Computed values

Cs$_{2}$KYCl$_{6}$ (Fm$\bar{3}$m, #225) was studied in r²SCAN+rVV10, where its net magnetic moment equals 0.00 μB per atom.
Within PET-MAD-S 1.6 (machine-learned potential), Li3Sb (Fm-3m) (-0.5% uniaxial strain along [111]) is found to have a volume of 17.4 Å³ per atom. When unstrained Li3Sb (Fm-3m) is measured, the volume is 17.75 Å³/atom (diffraction).